Within PET-OMAD-S (machine-learned potential), MgAgAs-type LuPtSb is found to have an αV/3 (300 K) of 10.56 ppm/K, a Grüneisen γ(300 K) of 1.854, a Cp at 300 K of 74.01 J/(mol K) and an entropy at 298.15 K of 122.82 J/(mol K).
Within PBEsol, rock-salt SrSe (Fm-3m) is found to have an αV/3 (300 K) of 14.41 ppm/K, a Grüneisen γ(300 K) of 1.456, a Cp at 300 K of 49.42 J/(mol K) and an entropy at 298.15 K of 81.22 J/(mol K).
ordered GaSb0.75P0.25 (P-43m, no. 215) was studied in PBEsol, where its αV/3 (300 K) equals 6.061 ppm/K, its Grüneisen γ(300 K) equals 0.704, its Cp at 300 K equals 47.08 J/(mol K) and its entropy at 298.15 K equals 72.20 J/(mol K).
rock-salt NaI was studied in PBEsol, where its αV/3 (300 K) equals 42.12 ppm/K, its Grüneisen γ(300 K) equals 1.751, its Cp at 300 K equals 52.20 J/(mol K) and its entropy at 298.15 K equals 97.64 J/(mol K). As measured, it has a linear thermal expansion coefficient of 45 10⁻⁶/K (300 K), a Grüneisen parameter of 1.747 (rock salt, single crystal, 298 K, thermodynamic), a heat capacity of 52.1 J/(mol K) (298 K) and a standard entropy of 98.53 J/(mol K) (298 K).
Within PET-OMAD-S (machine-learned potential), TaMo (Pm-3m, no. 221) is found to have an αV/3 (300 K) of 7.099 ppm/K, a Grüneisen γ(300 K) of 1.898, a Cp at 300 K of 47.94 J/(mol K) and an entropy at 298.15 K of 67.62 J/(mol K).
B2 MgAg was studied in PBEsol, where its αV/3 (300 K) equals 20.64 ppm/K, its Grüneisen γ(300 K) equals 2.019, its Cp at 300 K equals 49.44 J/(mol K) and its entropy at 298.15 K equals 75.76 J/(mol K). Experiment gives MgAg (Pm-3m) a linear thermal expansion coefficient of 21 10⁻⁶/K (293 K) and a heat capacity of 50.2 J/(mol K) (298 K).
Within PET-OMAD-S (machine-learned potential), ordered BaSe0.75S0.25 (Pm-3m, no. 221) is found to have an αV/3 (300 K) of 14.87 ppm/K, a Grüneisen γ(300 K) of 1.498, a Cp at 300 K of 49.82 J/(mol K) and an entropy at 298.15 K of 90.48 J/(mol K).
ordered Sc0.5Al0.5N (P4/mmm, no. 123) was studied in PBEsol, where its αV/3 (300 K) equals 11.23 ppm/K, its Grüneisen γ(300 K) equals 2.469, its Cp at 300 K equals 37.90 J/(mol K) and its entropy at 298.15 K equals 30.92 J/(mol K).
Within PET-OMAD-S (machine-learned potential), HfTaC2 (P4/mmm, no. 123) is found to have an αV/3 (300 K) of 5.941 ppm/K, a Grüneisen γ(300 K) of 1.780, a Cp at 300 K of 74.92 J/(mol K) and an entropy at 298.15 K of 81.24 J/(mol K). When HfTaC2 (alloy, Fm-3m) is measured, the linear thermal expansion coefficient is 7.41 10⁻⁶/K (95.7% dense, 298 to 2273 K).
Within PET-OMAD-S (machine-learned potential), AlB2-type MgB2 (P6/mmm, no. 191) is found to have an αV/3 (300 K) of 3.800 ppm/K, a Grüneisen γ(300 K) of 0.607, a Cp at 300 K of 47.91 J/(mol K) and an entropy at 298.15 K of 33.48 J/(mol K). Measurements on MgB2 (P6/mmm) find a linear thermal expansion coefficient of 8.3 10⁻⁶/K (298 K, approximate value), a heat capacity of 48.09 J/(mol K) (298.81 K, corrected for impurities) and a standard entropy of 8.6 cal/(mol K) (298 K).
Within PBEsol, ordered PbSe0.25S0.75 (Pm-3m, no. 221) is found to have an αV/3 (300 K) of 23.08 ppm/K, a Grüneisen γ(300 K) of 2.618, a Cp at 300 K of 51.24 J/(mol K) and an entropy at 298.15 K of 93.94 J/(mol K).
face-centered cubic Ag was studied in PET-OMAD-S (machine-learned potential), where its αV/3 (300 K) equals 17.00 ppm/K, its Grüneisen γ(300 K) equals 2.364, its Cp at 300 K equals 25.12 J/(mol K) and its entropy at 298.15 K equals 40.65 J/(mol K). In the lab, it shows a linear thermal expansion coefficient of 18.9 10⁻⁶/K (298 K, CRC Handbook value), a Grüneisen parameter of 2.4 (close-packed), a heat capacity of 24.8 J/(mol K) (300 K) and a standard entropy of 10.21 cal/(mol K) (298 K, third-law calorimetry).
cubic InAs (F-43m, no. 216) (P = 4.5 GPa) was studied in PBE, where its αV/3 (300 K) equals 2.279 ppm/K, its Grüneisen γ(300 K) equals 0.330, its Cp at 300 K equals 47.34 J/(mol K) and its entropy at 298.15 K equals 77.96 J/(mol K). Experiment gives InAs (F-43m) at ambient pressure a Grüneisen parameter of 0.57 (high-temperature value, thermal expansion) and a standard entropy of 75.7 J/(mol K) (single crystal, 298 K). Experiment gives InAs (cubic, F-43m) at ambient pressure a heat capacity of 47.78 J/(mol K). Experiment gives InAs (zincblende, F-43m) at ambient pressure a linear thermal expansion coefficient of 5.3 10⁻⁶/K.
Within PBEsol, antifluorite Mg2Sn is found to have an αV/3 (300 K) of 17.31 ppm/K, a Grüneisen γ(300 K) of 1.502, a Cp at 300 K of 72.33 J/(mol K) and an entropy at 298.15 K of 103.92 J/(mol K). Experimentally, it has a linear thermal expansion coefficient of 16 10⁻⁶/K (300 K), a Grüneisen parameter of 1.27 (high-temperature value, thermal expansion), a heat capacity of 72.5 J/(mol K) (300 K) and a standard entropy of 24.25 cal/(mol K) (298 K).
ordered Mg0.75Zn0.25O (Pm-3m, no. 221) was studied in PBEsol, where its αV/3 (300 K) equals 11.35 ppm/K, its Grüneisen γ(300 K) equals 1.675, its Cp at 300 K equals 39.48 J/(mol K) and its entropy at 298.15 K equals 32.40 J/(mol K).
Within PBEsol, LiYS2 (R-3m, no. 166) is found to have an αV/3 (300 K) of 20.86 ppm/K, a Grüneisen γ(300 K) of 1.649, a Cp at 300 K of 94.52 J/(mol K) and an entropy at 298.15 K of 113.64 J/(mol K).